First-principles data

When NbO8Rb3 [I-42m] is calculated with HSE06, the calculated smallest direct band-gap energy Eg,dir is 4.81 eV and the calculated band-gap energy (incl. SOC) is 4.65 eV.
We ran r²SCAN+U on CoO8RuSr4 [Cmmm] and found that its calculated smallest direct band-gap energy Eg,dir is 1.24 eV.
As measured, LiO3Ta (R3c) has a smallest direct gap of 4.9 eV (298 K) and a band gap of 4.8 eV (powder, UV-vis diffuse reflectance). As measured, LiO3Ta (trigonal, R3c) has a density of 7.45 g/cm³ (single crystal, 298 K). When paraelectric LiO3Ta is calculated with r²SCANh, the calculated smallest direct band-gap energy Eg,dir is 4.69 eV, the calculated band-gap energy (incl. SOC) is 4.55 eV, the mass density is 7.44 g/cm³ and the formation energy with respect to competing phases is 17 meV/atom.
We ran HSE06 on Ag2O6SrTe [P21/c] and found that its calculated smallest direct band-gap energy Eg,dir is 1.74 eV and its calculated band-gap energy (incl. SOC) is 1.66 eV.
When BN (hexagonal (layered), P63/mmc) is measured, the smallest direct gap is 6.42 eV (film, 300 K, photocurrent excitation spectroscopy). When c-BN is calculated with r²SCAN, the calculated smallest direct band-gap energy Eg,dir is 9.52 eV.
When H2HfO4Rb2 [C2/m] is calculated with HSE06, the calculated smallest direct band-gap energy Eg,dir is 5.59 eV, the calculated band-gap energy (incl. SOC) is 5.49 eV and the calculated lowest direct bandgap including spin-orbit interaction is 5.57 eV.
As measured, MoO3 (orthorhombic alpha-MoO3, Pnma) has a smallest direct gap of 3.2 eV (nanostructure, diffuse reflectance spectroscopy) and a band gap of 3.2 eV. When MoO3 [R3c] is calculated with r²SCAN+U, the calculated smallest direct band-gap energy Eg,dir is 2.85 eV and the calculated band-gap energy (incl. SOC) is 2.74 eV.
We ran HSE06 on AsKNa2 [Fm-3m] and found that its calculated smallest direct band-gap energy Eg,dir is 1.33 eV.
When alpha-O5PTa is calculated with GW (G0W0@r²SCAN), the calculated smallest direct band-gap energy Eg,dir is 6.85 eV, the Z factor at the valence band edge is 0.78, the quasiparticle weight at the conduction band minimum is 0.81, the calculated band-gap energy (incl. SOC) is 6.33 eV and the calculated lowest direct bandgap including spin-orbit interaction is 6.83 eV.
When O3PRb [Pnma] is calculated with r²SCAN, the calculated smallest direct band-gap energy Eg,dir is 5.61 eV.
We ran HSE06 on AgCl5CoK [C2/c] and found that its calculated smallest direct band-gap energy Eg,dir is 1.24 eV.
When AgScTe2 [P-421m] is calculated with HSE06, the calculated smallest direct band-gap energy Eg,dir is 1.04 eV, the calculated band-gap energy (incl. SOC) is 0.91 eV and the calculated lowest direct bandgap including spin-orbit interaction is 0.95 eV.
When F4GeZn [P21/c] is calculated with r²SCAN, the calculated smallest direct band-gap energy Eg,dir is 4.58 eV.
When C13H23BN2 [P21] is calculated with r²SCAN+rVV10, the calculated smallest direct band-gap energy Eg,dir is 4.26 eV.
When Na2Mn2(C2O4)(SO3)2·2H2O [C2/c] is calculated with r²SCAN+U+rVV10, the calculated smallest direct band-gap energy Eg,dir is 2.55 eV.
When CuH4P2O6 [P21/c] is calculated with HSE06, the calculated smallest direct band-gap energy Eg,dir is 4.47 eV.